Simulation summary

ZnCN2 (zinc carbodiimide) (space group I-42d), under 2 GPa
functional: MACE-MPA-0 (machine-learned potential)
atomic volume: 13.2 Å3/atom
experiment: ZnCN2 (I-42d) at ambient pressure: volume = 13.16 Å³/atom (293 K, diffraction)

Cl7Li3Pb2 (space group Cmc21)
functional: r²SCAN+rVV10
energy above the hull (EAH): 69 meV/atom
cohesive energy (E_coh): 3.41 eV per atom
ρ: 3.93 g/cm³
energy of formation including the spin-orbit interaction: -1.674 eV per atom

CuSe8V4 (space group F-43m)
functional: r²SCAN
principal EFG component Vzz at the Cu site: 0.00 ×10²¹ V/m²
principal EFG component Vzz at the V site: 0.11 ×10²¹ V/m²
ηQ(V): 0.00
magnitude of e²qQ/h at the V site: 0.142 MHz
V NQR frequency ν_NQR (highest line): 0.030 MHz

GaAl2BN4 (space group P2/m)
functional: r²SCAN0
calculated band gap: 4.22 eV

Al4CsPt4 (space group I422)
functional: r²SCAN
atomic volume: 19.9 Å3/atom

alpha-Al2O3 (space group R-3c), Al vacancy
functional: HSE
remark: v_Al(+2) can rearrange into a lower defect; the host may rearrange around v_Al(+2); the host may rearrange around v_Al(+1); v_Al can rearrange into a lower defect
E(2+/+) - E_VBM: 0.72 eV
E_CBM - E(2+/+): 7.39 eV

Ni8Pt2Sn (space group C2/m)
functional: r²SCAN
principal EFG component Vzz at the Sn site: -1.47 ×10²¹ V/m²
ηQ(Sn): 0.89

TiN(001)/HfO2(−111) (baddeleyite structure) interface
functional: r²SCAN+rVV10 with HSE06 band edges
electron injection barrier: 1.41 eV
experiment: TiN on HfO2 (monoclinic): Schottky barrier for electrons = 2 eV (film, XPS and XAS)

In2NTi2 (space group R-3m)
functional: r²SCAN
Δa/a0 in percent at a ΔV/V0 of 1%: 0.45
Δc/c0 in percent at a ΔV/V0 of 1%: 0.10

Sc2Ni2Zn (space group Immm)
functional: MACE-MPA-0 (machine-learned potential)
lowest optical-branch frequency at the BZ center (negative for an imaginary mode): 95.29 cm^-1

AgF6FeZn (space group P-31c)
functional: r²SCAN+U
u_rms of F along c at 298 K: 0.156 Å
u_rms of F perpendicular to c at 298 K: 0.137 Å

HfMnO3 (space group R-3)
functional: mBEEF
remark: doubtful
directional harmonic mean hole mass ⟨1/mh*⟩⁻¹: 4.015 mₑ

BIn2Pd6 (space group P4/mmm)
functional: r²SCAN
interband part of Im ε(ω) at a photon energy of 3 eV: 8.3
interband part of Im ε(ω) at a photon energy of 5 eV: 6.5

LaPt2Si2Y (space group P-3m1)
functional: r²SCAN
D(EF): 0.70 per eV per atom

AlBCu2Se4 (space group I-4), ε = +3% along [001], all other strain components zero
functional: GGA-PBEsol
lowest optical-branch frequency at the BZ center (negative for an imaginary mode): 69.77 cm^-1

griceite (lithium fluoride)
functional: revPBE
remark: without LO-TO splitting
highest Γ-point phonon frequency: 234 cm^-1
experiment: highest zone-centre phonon = 305.2 cm⁻¹